Computed values

According to r2SCAN+rVV10, HgTaS2 [R-3m, #166] has an absorptive part of the interband relative permittivity at 3 eV of 5.9 and an absorptive part of the interband relative permittivity at 5 eV of 7.0. According to r²SCAN, amorphous silicon yttrium oxynitride (Si0.77Y0.23O0.718N0.778) (remark: a learned potential made the glass) has a static dielectric constant of 9.681. According to r2SCAN+rVV10, WMo3Te4Se4 [P3m1, #156] has a Te 5p orbital occupancy per atom of 4.1, a centre of gravity of the occupied Te 5p states with respect to the top of the valence band of -3.27 eV, a Se 4p orbital occupancy per atom of 4.2 and a centre of gravity of the occupied Se 4p states with respect to the top of the valence band of -3.81 eV. At the r²SCAN level, Sr3Mg2In7 [R-3m] shows a bulk modulus B0 of 41 GPa. According to r²SCAN, a film of NiTi on HfO2 (remark: a learned potential made the glass) has a vacuum work function of the separated metal slab of 3.591 eV and an unrelaxed work of separation of 3.144 J/m2. At the r2SCAN+rVV10 level, BiSbF8 [P2_1/m, #11] shows an elastic constant C46 of -1.0 GPa. At the HSE level, Cs2ZnCdAs2 [P-4m2, #115] shows a computed smallest direct gap of 0.631 eV. At the HSE06 + SOC level, holes in YScWO6 [P-31c, #163] shows a thermopower at 300 K for a doping level of 1e+18 cm⁻³ of 795 μV K⁻¹, a thermopower at 300 K for a doping level of 1e+19 cm⁻³ of 597 μV K⁻¹, a thermopower at 300 K for a doping level of 1e+20 cm⁻³ of 399 μV K⁻¹ and a thermopower at 300 K for a doping level of 1e+21 cm⁻³ of 206 μV K⁻¹. According to r²SCAN, LuHO [Pnma] has a bulk modulus B0 of 137 GPa. At the r²SCAN level, LaYInAl [P4mm, #99] shows an elastic constant C11 of 70.1 GPa, an elastic constant C12 of 49.4 GPa, an elastic constant C13 of 49.5 GPa, an elastic constant C33 of 75.7 GPa, an elastic constant C44 of 49.7 GPa and an elastic constant C66 of 52.6 GPa. At the HSE level, Sr2Pd3Ge [R-3m, #166] shows a computed Eg of 0.00 eV. According to r2SCAN+U+rVV10, CuPuBr5 [C2/c, #15] has a hull distance of 73 meV/atom, a D_calc of 5.10 g cm⁻³ and a formation energy per atom including spin-orbit coupling of -1.233 eV per atom. According to HISS, YRe2Ga2C [P4/mmm] (on the lattice of YMn2Ga2C) (remark: without LO-TO splitting) has a maximum zone-center phonon frequency (no LO-TO splitting) of 596 cm-1. According to r²SCAN, half-Heusler titanium nickel tin [F-43m, #216] has a frequency of the highest phonon mode of 290 cm-1, a highest Γ-point LO phonon wavenumber of 290 cm-1, an average phonon wavenumber of 197 cm-1, a Debye temperature θD from the average phonon frequency of 378 K, a largest gap in the vibrational density of states (VDOS) of 30 cm-1 and an E_ZPE of 36.7 meV/atom. In experiments on TiNiSn (F-43m), the Debye temperature is 417 K (calorimetric, low-temperature specific heat). According to r²SCAN, BaNp(PO4)2 [C2/c, #15] has a lattice vibrational free energy at 50 K of 84 meV/atom, a lattice vibrational free energy at 100 K of 82 meV/atom, a lattice vibrational free energy at 200 K of 72 meV/atom, a lattice vibrational free energy at 298 K of 55 meV/atom, a lattice vibrational free energy at 600 K of -29 meV/atom and a lattice vibrational free energy at 1000 K of -193 meV/atom. According to r²SCAN, Ir2TaIn [P4/mmm, #123] has a R(450 nm) of 50 %, a R(550 nm) of 60 %, a R(633 nm) of 59 % and a R(650 nm) of 59 %. According to r²SCAN, Fe6Rh5Ir [Immm, #71] has a plasma frequency of 5.17 eV, a root-mean-square Fermi velocity of 4.03 ×10⁵ m/s, a ρλ of 10.9 ×10⁻¹⁶ Ω m², a minimum plasma frequency of 5.08 eV, an ωp,max of 5.28 eV and a figure of merit ρλ along the optimal transport axis of 9.91 ×10⁻¹⁶ Ω m². At the HSE level, KNi3(CO3)4 [R32, #155] shows a maximum absolute local magnetic moment on Ni (atomic-sphere integration) of 1.66 Bohr magnetons. At the r²SCAN level, LuInSe2 [R3m, #160] shows a lowest q = 0 optical phonon frequency ν_opt (minus sign if imaginary) of 37.59 cm-1. According to HSE, CsNaSeF6 [P312] has a computed Eg of 5.80 eV. According to r2SCAN+rVV10, Ba2Te3 [I4_1/amd, #141] has an absorptive part of the interband relative permittivity at 0.5 eV of 19, an absorptive part of the interband relative permittivity at 0.75 eV of 7.8, an absorptive part of the interband relative permittivity at 1 eV of 3.3, an absorptive part of the interband relative permittivity at 1.25 eV of 1.7, an absorptive part of the interband relative permittivity at 1.5 eV of 1.0 and an absorptive part of the interband relative permittivity at 2 eV of 0.58. At the r²SCAN level, ScIn2Ga3O9 [P6_3cm, #185] shows a G of 81 GPa and a Young's modulus E of 212 GPa. According to r²SCAN, ScPd2InGa2 [P-3m1, #164] has a PDOS(EF) of scandium 3d orbitals per eV per atom of Sc of 0.94, a PDOS(EF) of palladium 4d orbitals per eV per atom of Pd of 0.27, a PDOS(EF) of indium 5s orbitals per eV per atom of In of 0.064, a PDOS(EF) of indium 5p orbitals per eV per atom of In of 0.26, a PDOS(EF) of gallium 4s orbitals per eV per atom of Ga of 0.069 and a PDOS(EF) of gallium 4p orbitals per eV per atom of Ga of 0.37. At the r²SCAN level, Ba7CaIr2O12 [R32, #155] shows a computed smallest valence-to-conduction band separation at the same k-point of 0.14 eV. According to PBEsol + SOC, Pt3In7 [Im-3m, #229] has a ħΩ_p of 4.4 eV, a root-mean-square Fermi velocity of 0.82 ×10⁶ m/s, a sum of the spin-up and spin-down DOS at the Fermi energy of 0.23 per eV per atom, a λ of 0.25, an electron–phonon transport coupling constant λtr of 0.25 and a phonon energy at 50% of the integrated transport EPC strength λtr of 10 meV. At the r²SCAN level, Ni3AuAs8 [R-3, #148] shows a PDOS(EF) of nickel 3d orbitals per eV per atom of Ni of 0.40, a PDOS(EF) of gold 5d orbitals per eV per atom of Au of 0.12, a PDOS(EF) of arsenic 4s orbitals per eV per atom of As of 0.048 and a PDOS(EF) of arsenic 4p orbitals per eV per atom of As of 0.21. At the r²SCAN level, the (212) surface of TiMnPt2 [P4/mmm, #123] shows an E_vac − EF of 4.29 eV. At the r²SCAN level, the (11-1) surface of niobium dioxyfluoride [Cc, #9] (top layer half a plane of OF, then NbO2 and, on the other side, top layer half a plane of OF, then OF and Nb) shows an averaged surface energy E_surf of 0.63 J/m2 and an average tensile surface stress (τ11 + τ22)/2 of -0.1 N/m. According to r²SCAN, BaHf4(PO4)6 [R-3, #148] has an electron effective mass in the ab plane of 3.0 m0 and an electron effective mass along c of 5.8 m0. According to HSE, YCo2P2 [I4/mmm, #139] (-2.4% (100) biaxial strain, out-of-plane dimension fixed) has a lowest q = 0 optical phonon frequency ν_opt (minus sign if imaginary) of 188.8 cm-1. According to r²SCAN, Sc3Cu3Ge2Si [P-62m] has a ρλ along the worst axis of 79.1 ×10⁻¹⁶ Ω m². According to r2SCAN+rVV10, HgZn38PtTe40 [Pm] (remark: the magnetic order is undecided) has a net magnetization of 0.00 Bohr magnetons per atom.